First-principles data

[r²SCAN+rVV10] FeCl3 (space group P-1): cell volume per atom = 22.6 A^3/atom; vs measured: FeCl3 (R-3): volume 23.04 Å³/atom (diffraction)
[r2SCAN meta-GGA] BaPd2Ag2In (space group Cmmm): cell volume per atom = 22.1 A^3/atom
[optB86b-vdW] ordered InI0.5Br0.5 (space group Pmma): cell volume per atom = 34.2 A^3/atom
[r²SCAN+rVV10] CaBiO2Br (space group I4mm): cell volume per atom = 19.3 A^3/atom
[r2SCAN meta-GGA] RbKPt (space group F-43m): cell volume per atom = 38.1 A^3/atom
[PBE+D3] zinc blende aluminium antimonide, under biaxial strain of -1.5% in the (110) plane: cell volume per atom = 29.2 A^3/atom; vs measured: unstrained AlSb (F-43m): volume 28.86 Å³/atom (diffraction)
[r2SCAN meta-GGA] TlP6Cl (space group P1): cell volume per atom = 24.6 A^3/atom
[PET-OMat-S (machine-learned potential)] VP2 (space group P6/mmm): cell volume per atom = 13.0 A^3/atom
[DFT (PBEsol)] rock salt cadmium(II) oxide: cell volume per atom = 13.0 A^3/atom; vs measured: volume 12.94 Å³/atom (diffraction)
[r2SCAN meta-GGA] BaUWO7 (space group Cmcm): cell volume per atom = 14.2 A^3/atom
[r²SCAN+rVV10] Tl2MnVI6 (space group Fm-3m): cell volume per atom = 35.9 A^3/atom
[HSE06 hybrid DFT] sodium metaperiodate (space group P21/c): cell volume per atom = 12.8 A^3/atom; vs measured: NaIO4 (I41/a): volume 14.18 Å³/atom (diffraction)